Calculated properties

Within DFT-HSE06, rhombohedral intermetallic Sc2MoGa3 (R-3m, rhombohedral) is found to have a theoretical band gap of 0.00 eV. monoclinic PdPbIO6 (C2, monoclinic) was studied in DFT-HSE06, where its theoretical band gap equals 2.01 eV. monoclinic ZnLiNaSeS (Cm, monoclinic) was studied in DD-r2SCANH, where its theoretical band gap equals 3.34 eV. rhombohedral titanium sulfide (TiS2) (R-3m, rhombohedral) (at a pressure of 3 GPa) was studied in HSE06+D3(BJ) (remark: doubtful), where its theoretical band gap equals 0.44 eV. As measured, TiS2 (C6 (CdI2 type), P-3m1) at ambient pressure has an optical gap of 0.7 eV (298 K, near-stoichiometric, slightly Ti-rich). Within DFT-HSE06, gahnite (Al2ZnO4) ([111] axis strained by -2.25%, remaining dimensions unchanged) is found to have a theoretical band gap of 6.05 eV. MnNb2S4Se2 (P3m1) (spins ferromagnetic) was studied in DFT-HSE06, where its theoretical band gap equals 0.00 eV. Within DFT-HSE06, C15 ZrFe2 (Fd-3m) is found to have a theoretical band gap of 0.00 eV. rock-salt YN (Fm-3m, cubic) ((110)-plane biaxial strain: -0.8%) was studied in QSGW, where its theoretical band gap equals 1.31 eV. In experiments on unstrained YN (Fm-3m), the band gap is 1.5 eV. Within DFT-r2SCAN, Zr5CuGe3 (P63/mcm) is found to have a theoretical band gap of 0.00 eV. triclinic C13H19N3S2 (P-1, triclinic) was studied in DFT-HSE06, where its theoretical band gap equals 2.65 eV. Within DFT-HSE06, BiScGeO5 (C2/c) is found to have a theoretical band gap of 3.75 eV. Within DD-r2SCANH with spin-orbit coupling, Rb2CuNbTe4 (Fddd) is found to have a theoretical band gap of 1.53 eV. Within DFT-HSE06, MgMn4Ta4Nb4O24 (P1) is found to have a theoretical band gap of 1.56 eV. Within DFT-HSE06, monoclinic UTl2S2Br4 (C2/m, monoclinic) is found to have a theoretical band gap of 2.46 eV. Within DFT-r2SCAN, trigonal MgGeWO6 (P-31c, trigonal) is found to have a theoretical band gap of 2.89 eV. tetragonal intermetallic V2Ir3Mg (P4/mmm, tetragonal) was studied in DFT-r2SCAN, where its theoretical band gap equals 0.00 eV. A (100) slab of orthorhombic intermetallic BaPd2Al5 (Immm, orthorhombic) (10.4 Å thin film) was studied in DFT-HSE06, where its theoretical band gap equals 0.00 eV. rhombohedral zinc lead hydride (ZnPbH6) (R-3m, rhombohedral) (lattice parameters set to NiPbH6 values) was studied in DFT-r2SCAN, where its theoretical band gap equals 0.00 eV. BaSr2PbTe4 (Pmmm) was studied in DFT-HSE06, where its theoretical band gap equals 2.21 eV. Within DFT-HSE06, tetragonal intermetallic Hf3Cu2Zn (P4/mmm, tetragonal) is found to have a theoretical band gap of 0.00 eV. monoclinic Sn2Cd2P3Sb (C2, monoclinic) was studied in r2SCAN0, where its theoretical band gap equals 1.54 eV. triclinic cesium vanadium molybdenum oxide (CsV2MoO8) (P-1, triclinic) was studied in DFT-HSE06, where its theoretical band gap equals 1.31 eV. Within DFT-HSE06, triclinic Cd3Na14Sb4O20 (P1, triclinic) is found to have a theoretical band gap of 3.50 eV. orthorhombic barium sulfide (BaS3) (P21212, orthorhombic) was studied in DFT-HSE06, where its theoretical band gap equals 1.99 eV. Experiment gives BaS3 (P-421m) a band gap of 2.51 eV (nanostructure, diffuse reflectance). chalcopyrite AlAgSe2 (at the r2SCAN geometry) was studied in G₀W₀@r2SCAN, where its theoretical band gap equals 2.60 eV. Experiment gives it a band gap of 2.55 eV (chalcopyrite). A (110) thin film of intermetallic MnNi2Al3 (approx. thickness 8 Å, Ga instead of the outermost Al) was studied in DFT-HSE06, where its theoretical band gap equals 0.00 eV. cubic Be6PN3 (Ia-3, cubic) was studied in DFT-r2SCAN, where its theoretical band gap equals 1.62 eV. triclinic C6H4O4N2·H2O (P-1, triclinic) was studied in DD-RSH-CAM, where its theoretical band gap equals 6.32 eV. Within DFT-HSE06, Ni6SnTe2 (I4mm) is found to have a theoretical band gap of 0.00 eV. Within DFT-r2SCAN, Ag2Cl2F (Cc) is found to have a theoretical band gap of 0.00 eV. Within DFT-HSE06, monoclinic C16H12CdN6S4 (P21/c, monoclinic) is found to have a theoretical band gap of 2.10 eV. AcBiTiO6 (P-31c) was studied in DFT-r2SCAN, where its theoretical band gap equals 2.33 eV.